Values from experiment

By experiment, one obtains for Mo3Se4 (R-3, hexagonal axes, 42 atoms per cell, diffraction) a volume of the conventional unit cell of 884.5 Å³.
Measurements on HfVF6 (Fm-3m, 32 atoms per cell, diffraction) yield a volume of the conventional unit cell of 520.1 Å³.
Measurements on UAl2 (Cu2Mg type (C15), Fd-3m, 24 atoms per cell) yield a volume of the conventional unit cell of 474.6 Å³.
By experiment, one obtains for NpSi2 (I41/amd, 12 atoms per cell) a volume of the conventional unit cell of 215.9 Å³.
By experiment, one obtains for CaInAu (Pnma, 12 atoms per cell, diffraction) a volume of the conventional unit cell of 284.7 Å³.
By experiment, one obtains for Sn (white tin (tetragonal), I41/amd, 4 atoms per cell) a volume of the conventional unit cell of 107 Å³.
Measurements on CaClF (P4/nmm, Z = 2, X-ray diffraction) yield a volume of the conventional unit cell of 103 Å³.
By experiment, one obtains for PaCl4 (ThCl4 type, body-centred tetragonal, I41/amd, 20 atoms per cell, X-ray diffraction) a volume of the conventional unit cell of 525 Å³.
Measurements on TiSnNi (MgAgAs type (half-Heusler), F-43m, Z = 4) yield a volume of the conventional unit cell of 208.2 Å³.
By experiment, one obtains for AlN (zincblende, F-43m, Z = 4) a volume of the conventional unit cell of 83.45 Å³.
Measurements on U2N3 (Ia-3, Z = 16, diffraction) yield a volume of the conventional unit cell of 1225 Å³.
Measurements on NaSm3SiS7 (hexagonal, P63, 24 atoms per cell, single crystal) yield a volume of the conventional unit cell of 489 Å³.
Measurements on NaMgH4SO6F (P21/m, Z = 2, diffraction) yield a volume of the conventional unit cell of 273.8 Å³.
Measurements on UAl3 (L12, Pm-3m, 4 atoms per cell, X-ray diffraction) yield a volume of the conventional unit cell of 78.29 Å³.
Measurements on ZnLiP (C1 type, F-43m, 12 atoms per cell) yield a volume of the conventional unit cell of 192.1 Å³.
Measurements on PrO2 (fluorite or antifluorite type, Fm-3m, 12 atoms per cell) yield a volume of the conventional unit cell of 157.6 Å³.
Measurements on NiAsS (cubic, P213, 12 atoms per cell) yield a volume of the conventional unit cell of 186.2 Å³.
Measurements on SnTe (β, cubic, Fm-3m, Z = 4) yield a volume of the conventional unit cell of 248.9 Å³.
By experiment, one obtains for YNbO4 (scheelite, I41/a, 24 atoms per cell) a volume of the conventional unit cell of 290.5 Å³.
By experiment, one obtains for Cs2CuBr4 (Pnma, Z = 4, powder XRD) a volume of the conventional unit cell of 1045 Å³.
Measurements on Tb2Ru2O7 (pyrochlore, Fd-3m, 88 atoms per cell) yield a volume of the conventional unit cell of 1061 Å³.
Measurements on CrN (cubic rock salt, Fm-3m, Z = 4, 300 K) yield a volume of the conventional unit cell of 71.47 Å³.
Measurements on SnTe (NaCl type, Fm-3m, 8 atoms per cell, tin-saturated) yield a volume of the conventional unit cell of 253.3 Å³.
Measurements on Li13Si4 (Pbam, 34 atoms per cell, diffraction) yield a volume of the conventional unit cell of 538.4 Å³.